Calculated properties

When Mn₃Fe (Cmcm, no. 63) is calculated with r2SCAN, the unscreened Drude ħω_p is 3.09 eV, the minimum unscreened plasma energy over polarizations is 2.44 eV, the solar-weighted absorptance of an optically thick sample is 41 %, the T_vis of a 10 nm film is 18 % and the average interband contribution to Im(ε) in the 800–2500 nm range is 39.
When Gd4CoAt5 (P-1) is calculated with r2SCAN+rVV10, the number of 5d electrons per gadolinium atom in filled states is 2.1, the normalized first moment of the occupied Gd 5d projected density of states about EF is -2.48 eV, the number of 4f electrons per gadolinium atom in filled states is 7.1, the normalized first moment of the occupied Gd 4f projected density of states about EF is -5.91 eV, the number of 3d electrons per cobalt atom in filled states is 7.8 and the normalized first moment of the occupied Co 3d projected density of states about EF is -2.08 eV.
When La₂Pt₄Al₃Sn (P4̄m2, no. 115) is calculated with r2SCAN, the formation enthalpy is -1.15 eV/atom.
When SrCrTeO₆ (P312, no. 149) is calculated with r2SCAN, the mean Bader basin volume V_Bader of Sr is 17.7 Å^3, the mean Bader basin volume V_Bader of Cr is 6.8 Å^3, the mean Bader basin volume V_Bader of Te is 8.7 Å^3 and the mean Bader basin volume V_Bader of O is 14.9 Å^3.
We ran r2SCAN on CuHg₂InS₄ (I4̄, no. 82) (temperature: 300) and found that its r2SCAN BTE 4ph share of heat-carrying phonon scattering at T = 300 K is 36.6 % and its mean free path above which phonons carry half of the heat at 300 K (Boltzmann transport, r²SCAN) is 22.3 nm.
When Ni9InSi2 (P4/mmm) is calculated with r2SCAN, the imaginary part of the interband dielectric function at 3 eV is 9.1 and the imaginary part of the interband dielectric function at 5 eV is 8.3.
When a dilute Ga solute in Cu2GeS3 (Imm2) is calculated with r2SCAN (remark: it replaces Ge), the enthalpy of solution at saturation is 0.00 eV and the change in volume on solute incorporation is -1.0 Å³ per solute atom.
We ran r2SCAN+rVV10 on Cs₂Pb₃Br₈ (C2/m, no. 12) and found that its m*_DOS (electrons) is 0.70 m₀, its NC (300 K) is 1.5e+19 per cm³, its CB1–CB2 separation is 0.70 eV, its mh* is 7.4 m₀, its m*_DOS,h is 8.3 m₀ and its valence band effective density of states Nv at 300 K is 6e+20 per cm³.
When Rb2AlNp3O12 (R-3m) is calculated with HSE06, the largest sphere-integrated Np moment magnitude is 0.65 μB.
When KSnVSe₄ (Pm, no. 6) is calculated with r2SCAN+rVV10, the modulus of the V atomic spin moment with SO coupling is 1.75 μB.
We ran HLE17 on B-Nb₂O₅ and found that its calculated largest energy gap near the Fermi level is 2.668 eV and its calculated HOMO-LUMO gap is 2.668 eV. Experiment gives Nb2O5 (phase not stated) a band gap of 3.4 eV (approximate).
When tetragonal ZrO₂(001) covered by ZrSe₃(001) is calculated with r2SCAN+rVV10, the separation work is 0.36 J m⁻², the smallest cross-interface atomic separation is 3.21 Å and the interfacial dipole is -0.48 eV.
When Ca5Pt4Au (P4/mmm) is calculated with r2SCAN, the shear modulus of elasticity is 32.4 GPa, the Young's modulus E is 84.6 GPa, the Poisson's coefficient ν is 0.31, the crystallographic density Dx is 9.15 g/cm³, the incompressibility K is 72.4 GPa and the elastic anisotropy (universal index) is 0.06.
We ran r2SCAN+rVV10 on AgPbZnCl₅ (C2/c, no. 15) and found that its occupied Zn 3d band center relative to the valence band maximum is -5.62 eV, its number of 3p electrons per chlorine atom in filled states is 5.6 and its occupied Cl 3p band center relative to the valence band maximum is -2.19 eV.
When a (110) slab of Sc₅CoGa₄ (P4/mmm, no. 123) (9.1 Å film) is calculated with PBEsol, the γ_surf is 1.39 J m⁻².
When Y₁₁Sn₁₀ (I4/mmm, no. 139) is calculated with r2SCAN, the N(EF) including spin-orbit coupling is 0.59 per eV per atom.
We ran r2SCAN on Sc₆N₅ (C2/m, no. 12) and found that its calculated band gap Eg is 0.00 eV.
When C₂₈H₂₂CuN₄O₆ (P1̄, no. 2) is calculated with r2SCAN+rVV10, the number of 2p electrons per nitrogen atom in filled states is 3.3, the occupied N 2p band center relative to the valence band maximum is -5.58 eV, the number of 1s electrons per hydrogen atom in filled states is 0.7, the occupied H 1s band center relative to the valence band maximum is -6.36 eV, the number of 3d electrons per copper atom in filled states is 9.3 and the occupied Cu 3d band center relative to the valence band maximum is -1.94 eV.
We ran MS0 on AuBGeS₄ (I4̄, no. 82) (on the lattice of AgBGeS4) and found that its directionally averaged hole effective mass (harmonic mean) is 1.563 m₀.
We ran PBEsol+DMFT at 600 K with a fixed double counting on Fe₃Sn (Pm3̄m, no. 221) (double counting: fixed, bands: pbesol, kelvin: 600) and found that its magnetic-ion character at the poorer band edge in DMFT, set to 0 if gapless or if a wide band determines the gap is 0.00 % and its average long-lived magnetic moment of the Fe atoms from DMFT is 1.96 μB.
When F on O's site in karrooite (MgTi2O5) (Cmcm) (site 4c at 0 0.78 0.25, in the growth that favours it most) is calculated with r2SCAN with HSE06 band edges (remark: further charges may be stable), the E_f(q = +1, EF = E_VBM) is -3.36 eV and the E_f(q = 0, EF = E_VBM) is 0.69 eV.
When a Mg self-interstitial in Ca₅MgTe₆ (C2/m, no. 12) is calculated with HSE06 (remark: further charges may be stable), the (2+/+) CTL above the VBM is 1.43 eV, the (2+/+) CTL below the CBM is 0.94 eV, the (+/0) CTL above the VBM is 2.21 eV and the (+/0) CTL below the CBM is 0.17 eV.
When LaHgAsO (P4/nmm, no. 129) is calculated with LDA (remark: doubtful: it includes the strain energy of another functional's geometry), the formation enthalpy is -1.83 eV/atom.
We ran r2SCAN on Fe₂NiB (I4̄, no. 82) and found that its second-order elastic constant C11 is 330 GPa, its second-order elastic constant C12 is 189 GPa, its second-order elastic constant C13 is 136 GPa, its second-order elastic constant C33 is 367 GPa, its second-order elastic constant C44 is 97.7 GPa and its second-order elastic constant C66 is 116 GPa.
When Zn₅Ga₃ (I4̄m2, no. 119) is calculated with r2SCAN, the number of 3d electrons per zinc atom in filled states is 10, the normalized first moment of the occupied Zn 3d projected density of states about EF is -7.90 eV, the number of 4s electrons per gallium atom in filled states is 1.5, the normalized first moment of the occupied Ga 4s projected density of states about EF is -6.30 eV, the number of 4p electrons per gallium atom in filled states is 2.8 and the normalized first moment of the occupied Ga 4p projected density of states about EF is -4.27 eV.
When CsMnPuF₆ (P312, no. 149) is calculated with r2SCAN+U, the local magnetic moment on Mn is 4.27 μB, the local magnetic moment on Pu is -4.37 μB and the local magnetic moment on F is 0.03 μB.
We ran r2SCAN on LiMnAs (P4/nmm) (remark: not the ground state; doubtful: it relaxed to a cell whose proportions differ from the given one's by over 8%) and found that its DOS within ~0.2 eV of EF is 0.242 states/eV per atom, its near-EF spin polarization is -37.91 %, its largest single-site spin moment (m_max) is 4.462 μB and its mL (most magnetic element) is 0.006 μB. As measured, LiMnAs (tetragonal, antiferromagnetic, P4/nmm) has an ordered moment of 3.72 μB (for Mn, 1.6 K, neutron powder diffraction).
We ran r2SCAN on Rb2UZrO6 (Fm-3m) and found that its E_hull is 30 meV/atom, its E_coh is 6.05 eV/atom, its crystallographic density Dx is 6.56 g/cm³ and its E_form (SOC) is -3.108 eV/atom.
When BaAu4In2 (I4/mmm) is calculated with r2SCAN, the Ba-site Vzz is -1.98 ×10²¹ V/m², the asymmetry parameter of the electric field gradient at Ba is 0.00, the size of the Ba NMR quadrupolar coupling CQ is 11.3 MHz, the highest pure quadrupole resonance frequency of barium is 5.65 MHz, the In-site Vzz is 0.77 ×10²¹ V/m² and the asymmetry parameter of the electric field gradient at In is 0.00.
When MgZrN₂ (I4₁/amd, no. 141) (at 600 K) is calculated with r2SCAN, the phononic part of the thermal conductivity for heat flow along the crystallographic a axis is 6.2 W/m-K, the lattice thermal conductivity along the b axis is 6.2 W/m-K and the LTC along the c-axis is 5.2 W/m-K.
When GeO₂-doped SnO₂ glass (23 mol% GeO₂) is calculated with r2SCAN+rVV10 (remark: a learned potential made the glass), the glass-limit thermal conductivity at 300 K from Cahill's formula is 0.94 W/m-K, the glass-limit thermal conductivity from Cahill's formula for T ≫ ΘD is 1.1 W/m-K, the longitudinal sound velocity is 5.08 km s⁻¹ and the shear-wave velocity VS is 2.64 km s⁻¹.
We ran r2SCAN+U on ZnMnAs₂O₇ (P2₁/c, no. 14) and found that its nearest-neighbour As–O distance is 1.67 Å, its nearest-neighbour Zn–O distance is 2.06 Å and its nearest-neighbour Mn–O distance is 2.11 Å.